Calculated properties

As measured, OsSb2 (Pnnm) has a band gap of 0.21 eV (powder, 298 K, diffuse reflectance). Calculations on marcasite-type OsSb2 (on the r2SCAN structure) with G0W0@r2SCAN yield a calculated E_gap of 0.7 eV.
With r2SCAN+rVV10, we obtain for CuClF2 in P-1 a magnetic moment of 0.2 μ_B/atom.